Laboratory data

NiTe (NiAs type, P63/mmc, 4 atoms per cell) | measured | unit-cell volume 72.6 Å³, or 18.15 Å³ per atom
TaBi4ClO8 (Pna21, 56 atoms per cell, diffraction) | measured | unit-cell volume 862.4 Å³, or 15.40 Å³ per atom
K2WO4 (hexagonal, P-3m1, 14 atoms per cell, high-temperature phase, above 435 C) | measured | unit-cell volume 272.2 Å³, or 19.45 Å³ per atom
Na2Yb2B2TeO10 (P21/c, Z = 2, 293 K, diffraction) | measured | unit-cell volume 398.6 Å³, or 11.72 Å³ per atom